Simulation summary

Q: What does PBE give for C15 ZrMo2 (Fd-3m)?
A: The V/N is 18.3 Å3/atom.
Experiment gives ZrMo2 (Fd-3m) a volume of 18.36 Å³/atom (diffraction).

Q: What does r2SCAN give for Al2 Ca1 La5 (Amm2)?
A: The V/N is 31.1 Å3/atom.

Task: estimate the r2SCAN+U+rVV10 result for MnV3O2(OH)9·H2O (P1).
Answer: V/N 7.8 Å3/atom

Q: What does r2SCAN+rVV10 give for SbAs3TeS5 (P21)?
A: The V/N is 25.8 Å3/atom.

Task: estimate the PET-OMAD-S (machine-learned potential) result for cubic lithium antimonide (pressure: 3 GPa).
Answer: V/N 15.8 Å3/atom
In the lab, Li3Sb (Fm-3m) at ambient pressure shows a volume of 17.64 Å³/atom (diffraction).

Q: What does r2SCAN give for C4 Ca3 Li1 (Immm)?
A: The V/N is 15.8 Å3/atom.

Task: estimate the r2SCAN result for Ag2 Li1 Pt2 (R-3m).
Answer: V/N 15.3 Å3/atom

Q: What does r2SCAN+rVV10 give for CdGaAlTe4 (I-4)?
A: The V/N is 32.0 Å3/atom.